Crystal	Symmetry	System	Method	Remark	Result	measured
alpha-PbO2	-	+1% uniaxial strain along [100]	r2SCAN meta-GGA	-	lowest zone-center optical phonon frequency (negative if imaginary) 82.05 1/cm	-
Pt12In3Ga	P4/mmm	-	r2SCAN meta-GGA	-	K_0 224 GPa	-
1L-Sb2Te3/1L-GeI2	-	-	r2SCAN+rVV10 with HSE06 band edges	this method failed a lab check: barrier for holes	ΔE_v (GeI2 relative to Sb2Te3) -1.104 eV	-
Na2Li2MgZnTe4	Cm	+3.6% uniaxial strain along [010], other dimensions held	r2SCAN meta-GGA	-	conduction-band effective mass 0.20 m₀	-
ErIr3B2	P6/mmm	-	r2SCAN meta-GGA	-	elastic constant C11 482 GPa; elastic constant C12 134 GPa; elastic constant C13 208 GPa; elastic constant C33 358 GPa; elastic constant C44 138 GPa	-
TaFeCoIn	F-43m	-	r2SCAN meta-GGA	-	DOS at the Fermi level (SOC included) 0.35 per eV per atom	-
SrCa2Pd8Pt	R-3m	-	r2SCAN meta-GGA	-	elastic constant C11 179 GPa; elastic constant C12 89.1 GPa; elastic constant C13 81.5 GPa; elastic constant C33 204 GPa; elastic constant C44 39.5 GPa; elastic constant C14 9.1 GPa	-
ThNb2C2	C2/c	-	r2SCAN+DMFT at 600 K with a fixed double counting	-	percentage of magnetic-ion-derived states at the poorer edge of the DMFT gap E_g, reported as 0 if E_g is zero or set by a wide band 0.00 %	-
Pb2RuTaO6	P4/mmm	at 15 GPa	TPSS	-	magnetic moment per atom 0.10 μ_B/atom	-
MgZn5CdS7	Cm	-	MACE-MPA-0 (machine-learned potential)	without LO-TO splitting	ω_max(Γ) 349 1/cm	-
InGa7N8	Cm	gallium vacancy (VGa), site 2a at 0.09 0 0.67, in equilibrium with the phases into which the crystal would decompose	r2SCAN with HSE06 band edges	further charges may be stable	formation energy ΔE_f with the Fermi level at the center of the bandgap 6.17 eV	-
cubic BaSnO3	Pm-3m	-	r2SCAN meta-GGA	-	average volume per atom 14.1 A^3/atom	volume = 13.87 Å³/atom (diffraction)
Cu3SbSe4	I-42m	Te substituting for Cu (site 2 of 2), 1 in 12	r2SCAN meta-GGA	-	DOS within ~0.4 eV of E_F 0.445 states/eV per atom	-
NaSbH2Cl8	C2/m	-	r2SCAN+rVV10	-	ΔE_hull 5 meV per atom; E_coh 2.64 eV atom⁻¹; mass density 2.50 g/cm^3; E_form (SOC) -1.043 eV atom⁻¹	-
Mg3AuN	Pm-3m	O substituting for N, 1 in 8	r2SCAN meta-GGA	doubtful	ΔE_sub -3.24 eV	-
AuGaSe2	I-42m	(101)-oriented surface, 15.4 Å film	HISS	-	theoretical band gap 2.65 eV	-